{"compound": "Li2AuGe", "space_group": "F-43m", "system": "(111) surface, ending in Li over Ge and, on the other side, ending in Li over Au", "method": "r²SCAN", "mean surface energy γ [J m-2]": 0.59, "isotropic part of the mean tensile surface stress [N/m]": 0.3}
{"compound": "monolayer AlOCl stacked on monolayer phosphorene", "method": "HSE06 with r2SCAN's spin-orbit shift", "theoretical energy gap of phosphorene [eV]": 1.55, "theoretical energy gap of AlOCl [eV]": 7.51}
{"compound": "BaCaAg4S4", "space_group": "C2/m, #12", "method": "PBEsol", "hole eff. mass (directional harmonic avg.) [m_0]": 0.378, "G_Hill [GPa]": 24.65, "Hill Young's modulus EH [GPa]": 65.69, "maximum phonon frequency at Γ (simulation cell) [cm⁻¹]": 278.6, "ΔH_mix relative to CaAg2S2 (P-3m1) and BaAg2S2 (P-3m1) [meV per atom]": 21.37, "polycrystalline Poisson's ratio ν (Hill average)": 0.332}
{"compound": "K2Ce(PO4)2", "space_group": "I41/amd, #141", "experimental value": "volume = 15.86 Å³/atom (diffraction)", "method": "r²SCAN", "volume per atom [A^3/atom]": 16.0}
{"compound": "Cu2GaSe3", "space_group": "Imm2, #44", "method": "r²SCAN", "formation energy from the elements [eV per atom]": -0.46}
{"compound": "cubic La(111)/AlN(10-10)", "method": "r2SCAN+rVV10", "minimum atom–atom distance between film and substrate [Å]": 2.59, "dipole potential step across the interface [eV]": -0.08}
{"compound": "Al2SiSe", "space_group": "I-42d", "method": "r2SCAN + spin-orbit coupling", "intrinsic conductivity per unit relaxation time (σ/τ) at T = 900 K [×10¹⁸ per Ω m s]": 0.0018}
{"compound": "InGaAs2", "space_group": "P3m1", "system": "+0.8% biaxial strain in the (10-10) plane", "experimental value": "unstrained Ga0.5In0.5As (alloy, F-43m): band gap = 0.75 eV", "method": "HSE06", "theoretical energy gap [eV]": 0.39}